First-principles data

As1 Bi1 Se3 (space group P2$_{1}$/m), holes by r2SCAN with spin–orbit coupling (remark: The undoped crystal's own electrons and holes change the coefficient by 10 μV/K or more up to 10¹⁹ per cm³ at 600 K and up to 10²⁰ at 900 K, and the second set's often at heavier doping and lower temperature too. Those values hang on the gap, and on giving electrons and holes the same relaxation time. r2SCAN usually makes a gap too narrow. HSE06 gives these bands a gap of 0.67 eV) → Seebeck coefficient S at T = 300 K and doping concentration 1e+18 cm⁻³ 537 μV/K, Seebeck coefficient S at T = 300 K and doping concentration 1e+19 cm⁻³ 341 μV/K, Seebeck coefficient S at T = 300 K and doping concentration 1e+20 cm⁻³ 160 μV/K, Seebeck coefficient S at T = 300 K and doping concentration 1e+21 cm⁻³ 49 μV/K
Ag2InAlTe4 (space group I-4), Sn on In's site by r2SCAN+rVV10 with HSE06 band edges → E$_{ZPL}$ (hole capture, initial charge 0) 0.90 eV, lattice relaxation energy for hole capture by the 0 charge state 0.20 eV, mean energy of the phonons coupled to hole capture by a centre of charge 0 20 meV, lower limit of the Huang-Rhys parameter for hole capture at q = 0 10.3, classical hole capture barrier from the configuration coordinate diagram (initial charge 0) 0.60 eV, luminescence peak if a centre of charge 0 captures a hole radiatively 0.69 eV
YAlGeO5 (space group Pbam) by DFT-r2SCAN → static relative permittivity 11.4
AgHf2(PO4)3 (space group R-3c) by DFT-r2SCAN → O 2p orbital occupancy per atom 5.0, occupied O 2p band center relative to the valence band maximum -3.41 eV
Ba3 S2 Se1 (space group P$\bar{3}$m1) by r2SCAN and r2SCAN+rVV10 → high-frequency dielectric constant 4.55, phonon contribution to the static permittivity 7.86, refractive index 2.13, Δn 0.002, below-bandgap Fresnel reflectance 0.131, electronic dipole polarizability 26.2 Å³ per formula unit
Ir7 Ni3 (space group C2/m) by DFT-r2SCAN → Drude plasma frequency 5.03 eV, RMS Fermi velocity 3.67 ×10⁵ m/s, ρ$_{0λ}$ product 7.96 ×10⁻¹⁶ Ω m², smallest principal plasma frequency 4.15 eV, maximum plasma frequency 5.75 eV, ρλ product along the best axis 6.31 ×10⁻¹⁶ Ω m²
Mn3 O4 (space group I4$_{1}$/a) by r2SCAN+U shifted to the HSE06 gap → zero-frequency electronic refractive index 2.19, high-frequency dielectric constant 4.81, refractive index n (λ = 589 nm) 2.31, double refraction at long wavelengths 0.184, birefringence at 589 nm 0.226, constringence 11 [observed: Mn3 O4 (I41/amd): refractive index 2.46; Mn3 O4 (hausmannite, I41/amd): size of the birefringence 0.31 (at 589 nm, uniaxial negative)]
Al1 B1 W1 (space group Cmcm), holes by r2SCAN with spin–orbit coupling (remark: The undoped crystal's own electrons and holes change the coefficient by 10 μV/K or more up to 10²¹ per cm³ at 300 K, up to 10²¹ at 600 K and up to 10²¹ at 900 K, and the second set's often at heavier doping and lower temperature too. Those values, of which some even have their sign reversed, hang on the overlap, and on giving electrons and holes the same relaxation time. r2SCAN can close a real gap. HSE06 gives these bands no gap) → Seebeck coefficient S at T = 900 K and doping concentration 1e+18 cm⁻³ -20 μV/K, Seebeck coefficient S at T = 900 K and doping concentration 1e+19 cm⁻³ -20 μV/K, Seebeck coefficient S at T = 900 K and doping concentration 1e+20 cm⁻³ -20 μV/K, Seebeck coefficient S at T = 900 K and doping concentration 1e+21 cm⁻³ -7 μV/K
Cr1 Na1 O6 Si2 (space group C2/c) by optB86b-vdW → single-crystal elastic constant C33 274 GPa, single-crystal elastic constant C44 66.5 GPa, single-crystal elastic constant C66 96.8 GPa
C$_{14}$H$_{8}$Cl$_{2}$CuO$_{4}$ (space group P2$_{1}$/c) by DFT-HSE06 → theoretical E$_{g}$ (direct) 2.76 eV
Al4SiC4 (space group P63mc) by r2SCAN shifted to the HSE06 gap → zero-frequency electronic refractive index 2.59, high-frequency dielectric constant 6.72, refractive index n (λ = 589 nm) 2.71, double refraction at long wavelengths 0.168, birefringence at 589 nm 0.201, direct optical absorption onset E$_{onset}$ at 1 μm⁻¹ 3.68 eV
As2 Br2 Hg3 (space group P$\bar{1}$) by r2SCAN+rVV10 → average partial charge on mercury by Bader partitioning 0.30 e, average partial charge on arsenic by Bader partitioning 0.02 e, average partial charge on bromine by Bader partitioning -0.47 e
C$_{4}$H$_{6}$N$_{4}$O$_{3}$S$_{2}$ (space group P$\bar{1}$), at 1 GPa by HISS → theoretical E$_{g}$ (direct) 5.009 eV
Ga1 La1 Se2 (space group Cm) by r2SCAN+rVV10 and r2SCAN → Fröhlich coupling constant α for electrons 0.820, polaron binding energy for electrons 18 meV, effective mass of the electron polaron 0.67 m_0, dimensionless Fröhlich hole–phonon coupling constant 0.642, polaron binding energy E$_{p}$ (holes) 14 meV, polaronic hole mass 0.41 m_0
amorphous Ag11Se60S29 by r2SCAN with HSE06's shift (remark: a learned potential made the glass; this method failed a lab check: Tauc gap, between like materials) → theoretical optical band gap E$_{g}$ from the Tauc plot 0.947 eV
Bi3 Ga1 S6 (space group Cmc2$_{1}$) by r2SCAN and r2SCAN+rVV10 → static relative permittivity 63.3
Ru1 Sc3 (space group Pnma) by DFT-r2SCAN → worst-axis resistivity scaling figure of merit ρ$_{0}$ × λ 46.2 ×10⁻¹⁶ Ω m²
betaII-Li$_{2}$FeSiO$_{4}$ by DFT-r2SCAN → Λ at κ$_{cum}$/κ$_{L}$ = 0.5 (r2SCAN phonon BTE, 300 K) 62.1 nm, four-phonon scattering rate of heat-carrying phonons normalized to their total rate at 300 K (Boltzmann equation, r2SCAN functional) 5.5 %
Au1 Ni1 Sn4 (space group P4/mmm) by BEEF-vdW → theoretical bandgap energy 0.00 eV
MnNb2O6 (space group Pbcn) by r2SCAN+rVV10 → unit cell dimension a 14.349 Å, b 5.737 Å, unit cell dimension c 5.057 Å [observed: a = 14.424, b = 5.761, c = 5.084 Å (diffraction, on the paper's own axes)]
Cr2 Mn3 Ti1 (space group P4/mmm) by DFT-r2SCAN → bulk elastic modulus 80 GPa
Bi1 La1 O1 Se2 (space group P4/nmm) by r2SCAN+rVV10 → area-normalized exfoliation energy 34.5 meV/Å^2, energy of exfoliation 59 meV per atom, monolayer ionization energy 5.33 eV, monolayer electron affinity 4.37 eV
AgAsS2 (space group R-3), holes by r2SCAN with spin–orbit coupling → Seebeck coefficient S at T = 900 K and doping concentration 1e+18 cm⁻³ 789 μV/K, Seebeck coefficient S at T = 900 K and doping concentration 1e+19 cm⁻³ 592 μV/K, Seebeck coefficient S at T = 900 K and doping concentration 1e+20 cm⁻³ 394 μV/K, Seebeck coefficient S at T = 900 K and doping concentration 1e+21 cm⁻³ 192 μV/K
HfSe2 (space group P-3m1), temperature: 600, bands: hse06, carriers: holes, doping: 19 by perturbation theory (r2SCAN) → high-frequency dielectric constant used as input to AMSET 9.5